Simulation summary

trigonal Nb2O9Ra3Zn [P-3m1] by hybrid DFT (HSE06) => calculated E_gap 4.35 eV
rhombohedral BeSe4Zn3 [R3m], (11-20)-oriented surface, slab thickness = 5.8 Å by r2SCAN+rVV10 => calculated E_gap 2.39 eV
CsLi7(P2O7)2 [P-1] by hybrid DFT (HSE06) => calculated E_gap 7.27 eV
ZrNiRhPd [Pmmm] by DFT (r2SCAN) => calculated E_gap 0.00 eV
trigonal MgO3Te [P-31c] by hybrid DFT (HSE06) => calculated E_gap 4.48 eV
monoclinic NpRb3Se6Sr2 [C2/m] by hybrid DFT (HSE06) => calculated E_gap 1.32 eV
tetragonal MgS4Zn3 [I-42m] by G0W0 with spin-orbit coupling => calculated E_gap 4.08 eV; vs expt.: Zn0.75Mg0.25S (alloy, P63mc): band gap = 3.95 eV (film, 300 K, optical transmission)
monoclinic Ca2HfMnO6 [P21/c] by hybrid DFT (HSE06) => calculated E_gap 3.71 eV